DFT results

Compound; Symmetry; System; Functional; Result; expt.
B2 AlPd; -; Hf-for-Pd substitution (Hf_Pd), 12.5% Hf; DFT-r2SCAN; "lattice constant a 3.094 Å; change in volume per atom 4.291 %"; -
rhombohedral AlGa₃BP₅; R3m, no. 160; -; DFT-r2SCAN; "lattice constant a 3.740 Å; lattice constant c 46.17 Å; density 3.579 g/cm³; mean distance to the nearest neighbour 2.243 Å"; -
wolframite-type scandium niobate; P2/c, no. 13; Ag-for-Sc substitution (Ag_Sc), 1 in 4; DFT-HSE06; "lattice constant a 4.803 Å; lattice constant b 5.710 Å; lattice constant c 5.100 Å; mean distance from the doped site to its 6 nearest neighbours 2.150 Å; change in volume per atom 0.819 %"; -
monoclinic molybdenum dioxide; -; -; HSE06+D3; "lattice constant a 5.492 Å; lattice constant b 4.833 Å; lattice constant c 5.587 Å; cell angle β 119.77 degrees"; a = 5.61, b = 4.85, c = 5.62 Å (monoclinic MoO2, powder, P21/c setting, XRD Rietveld refinement, on the paper's own axes)